AgSnZn [I4/mmm, tetragonal] by DFT (r2SCAN) → unscreened Drude plasma energy 7.39 eV, minimum Drude plasma frequency over polarization directions 6.63 eV, lowest plasmon frequency 12.43 eV, localised surface plasmon Q factor (−ε1/ε2) for 633 nm light 1.0, solar-weighted absorptance of an optically thick sample 21 %, fraction of daylight transmitted by a 10-nm-thick film 17 %
hexagonal TaSi₂(101̄0) grown on orthorhombic Ir₂Si(001) by r2SCAN+rVV10 → work of separation (WoS) 4.42 J/m2, closest atomic contact across the interface 2.35 Å, CPD -1.18 eV
GaInMg₃O₆ [R3m, rhombohedral] by DFT (r2SCAN) → K0 150 GPa
B₄Os₄U [I4₁/acd, tetragonal] by DFT (r2SCAN) → density of states at the Fermi level 0.14 per eV per atom
AlIrNiZr [F4̄3m, cubic] by PET-OMat-S (machine-learned potential) → average volume per atom 15.4 Å³ per atom
Pd₂Te₃Ti [P2₁/m, monoclinic] by r2SCAN+rVV10 → unscreened Drude plasma energy 2.59 eV, minimum Drude plasma frequency over polarization directions 1.59 eV, lowest plasmon frequency 16.38 eV, solar-weighted absorptance of an optically thick sample 54 %, fraction of daylight transmitted by a 10-nm-thick film 29 %, bandwidth of hyperbolic dispersion 0.00 eV
AlF₆Ga₂ [C2/m, monoclinic] by DFT-PBEsol → index of refraction at 193 nm 1.684, extinction coefficient at 193 nm 1.251
GaGeSe [R-3m] by HSE06 with spin–orbit coupling → intrinsic Seebeck coefficient at 600 K -406 μV/K, intrinsic Seebeck coefficient at 900 K -286 μV/K
NaNbO2 [P63/mmc], holes by r2SCAN with spin–orbit coupling → (S²σ/τ)_max at room temperature 3.8 ×10¹⁰ W/(m K² s), (S²σ/τ)_max at T = 600 K 10 ×10¹⁰ W/(m K² s), (S²σ/τ)_max at T = 900 K 18 ×10¹⁰ W/(m K² s)
Cu₂SiTe₃ [P4₂/mnm, tetragonal] by hybrid DFT (HSE06) → calculated Eg (direct) 1.51 eV, volumetric mass density 5.38 g/cc, signed distance to the hull of all other phases (positive above) 39 meV atom⁻¹; vs observed: Cu2SiTe3 (phase not stated): density 5.69 g/cm³ (300 K)
GeLi₃Pd₄ [I4/mmm, tetragonal] by DFT (r2SCAN) → average Li Bader charge 0.84 e, average Pd Bader charge -0.71 e, average Ge Bader charge 0.30 e
ordered Sr₀.₅Ca₃.₅Co₃FeO₁₂ [Amm2, orthorhombic] by r2SCAN+U → magnetization M 0.45 μ_B/atom
Cr₃Ge [Pm3̄n, cubic] by DFT (r2SCAN) → electric field gradient Vzz at Cr -1.35 ×10²¹ V/m², chromium electric field gradient (EFG) asymmetry parameter 0.92, magnitude of the Cr quadrupole coupling constant 4.88 MHz, highest Cr NQR frequency 2.76 MHz, electric field gradient Vzz at Ge 1.06 ×10²¹ V/m², germanium electric field gradient (EFG) asymmetry parameter 0.00
Ba2Pt4Sn3As [P-4m2] by DFT (r2SCAN) → 5p orbital population per Sn atom (occupied states) 2.9, mean energy of the filled tin 5p states measured from the Fermi level -3.23 eV, 4s orbital population per As atom (occupied states) 1.8, mean energy of the filled arsenic 4s states measured from the Fermi level -11.16 eV, 4p orbital population per As atom (occupied states) 3.7, mean energy of the filled arsenic 4p states measured from the Fermi level -3.59 eV
B₂Ba₂CdO₆(201̄) slab [C2/m, monoclinic], terminated by O over B by DFT (r2SCAN) → energy of occupied surface states above the valence band maximum 0.90 eV, surface LUMO depth below the bulk conduction band minimum 0.45 eV, average surface stress (fxx + fyy)/2 (positive in tension) -0.7 N/m
a-TiO₂ on MoS₂ monolayer by dielectric-dependent PBE0 (remark: a learned potential made the glass; this method failed its lab check) → calculated band gap of the dielectric 4.661 eV
BaLaPd₂Sn₄ [Amm2, orthorhombic] by DFT (r2SCAN) → average volume per atom 26.7 Å³ per atom
Cl₄Np(101) slab [I4₁/amd, tetragonal], terminated by Cl over Cl and 2 Cl, from the bulk band edges by hybrid DFT (HSE06) → surface ionization potential (IP) 8.53 eV
amorphous Si–B–O–N (22.5 at.% Si, 15.6 at.% B, 48.9 at.% O and 13 at.% N) by r2SCAN with HSE06's shift (remark: a learned potential made the glass) → calculated E_Tauc 6.283 eV, index of refraction at 633 nm 1.564
monoclinic Te₂O₅(001) with an orthorhombic NiGe(001) overlayer by r2SCAN+rVV10 with HSE06 band edges (remark: this method failed a lab check: a barrier's change between two metals on one substrate) → n-type Schottky barrier height 0.58 eV, p-type Schottky barrier height 2.76 eV
Cd₂CuGaS₄ [Cm, monoclinic] by r2SCAN shifted to the HSE06 gap → calculated blueshift of the absorption onset from the bandgap 0.03 eV, threshold energy for direct absorption of 10 per micrometer 3.27 eV, absorption coefficient at 589 nm from direct transitions 5.1 per μm, photovoltaic efficiency limit of a 0.5 μm film from direct optical transitions 31.3 %
CaTe₄Y₂ [P2/m, monoclinic] by Boltzmann equation in r2SCAN → Wigner coherence term as a fraction of the total lattice thermal conductivity at room temperature (r2SCAN, Boltzmann transport) 2.83 %, κL,max/κL,min at room temperature (r2SCAN, BTE) 2.13, r2SCAN BTE phonon thermal conductivity κph in the direction of poorest heat conduction at room temperature 1.97 W/(m·K), mean phonon Γ/ω at room temperature (r2SCAN BTE) 1.28 %, r²SCAN-calculated mean κph at room temperature 3.23 W/(m·K)
BaP₂RhRu [I4̄m2, tetragonal] by DFT (r2SCAN) → distance between the nearest rhodium and phosphorus atoms 2.33 Å, distance between the nearest ruthenium and phosphorus atoms 2.33 Å, distance between the nearest barium and phosphorus atoms 3.42 Å
AgAlCaY(110) slab [F4̄3m, cubic], 12.8 Å thick by DFT (r2SCAN) → average distance from each atom to its closest neighbor 3.053 Å, slab thickness between the outermost nuclei 10.85 Å, minimum atomic pair distance r_min 2.925 Å
ordered Cu₂Hg₀.₆Zn₀.₄SnS₄ [C2, monoclinic] by hybrid DFT (HSE06) → calculated energy gap 0.86 eV
I-42d MgSiAs2(101) on I-42d CdGeAs2(101), fit 2 by hybrid DFT (HSE06) (remark: not checked against measurements) → VBO (film relative to the substrate) -0.62 eV, CBO (film relative to the substrate) 0.67 eV
AsCaCo₂P [I4mm, tetragonal] by DFT (r2SCAN) → 3d orbital population per Co atom (occupied states) 8.0, mean energy of the filled cobalt 3d states measured from the Fermi level -2.11 eV, 4s orbital population per As atom (occupied states) 1.7, mean energy of the filled arsenic 4s states measured from the Fermi level -12.19 eV, 4p orbital population per As atom (occupied states) 4.0, mean energy of the filled arsenic 4p states measured from the Fermi level -4.48 eV
La₂SnZrO₇ [Fd3̄m, cubic], chemically disordered alloy by hybrid DFT (HSE06) → calculated band gap including spin-orbit coupling 5.37 eV, calculated Eg (direct) 5.55 eV
Cs₂F₆W [P3̄m1, trigonal] by r2SCAN+U → formation enthalpy -2.99 eV per atom
GeSeY [I4/mmm, tetragonal] by DFT (r2SCAN) → partial DOS of Y 4d states at EF per eV and Y atom 0.38, partial DOS of Ge 4s states at EF per eV and Ge atom 0.035, partial DOS of Ge 4p states at EF per eV and Ge atom 0.48, partial DOS of Se 4p states at EF per eV and Se atom 0.078
CaFe₂O₁₄P₄ [P1̄, triclinic], temp. 600 K by r2SCAN+U → third- to second-order force ratio F3/F2 in percent at classical thermal displacements 19, percent 4-phonon contribution to τ⁻¹ of heat-carrying phonons 26, percentage contribution of tunneling to thermal conductivity 44
Er3Al5O12 [Ia-3d] by r2SCAN+rVV10 → a 11.904 Å; vs observed: a = 11.971 Å (102 K, diffraction)